Experimental results

- Hf5Sn3 (P63/mcm, 16 atoms per cell, X-ray powder diffraction): conventional cell volume (lab-measured) 342.4 Å³
- YNi2 (C15, Fd-3m, 24 atoms per cell): conventional cell volume (lab-measured) 370.5 Å³
- Fe2P (P-62m, Z = 3): conventional cell volume (lab-measured) 102.4 Å³
- CuAlTe2 (I-42d, 16 atoms per cell): conventional cell volume (lab-measured) 420.1 Å³
- NH9NiC2O4Cl2 (P21, 38 atoms per cell, 293 K, diffraction): conventional cell volume (lab-measured) 373.2 Å³
- TaGe2 (hexagonal, P6222, Z = 3): conventional cell volume (lab-measured) 143 Å³
- PrFe4As12 (skutterudite, Im-3, Z = 2): conventional cell volume (lab-measured) 573.9 Å³
- AgBiS2 (P-3m1, 12 atoms per cell, diffraction): conventional cell volume (lab-measured) 273.4 Å³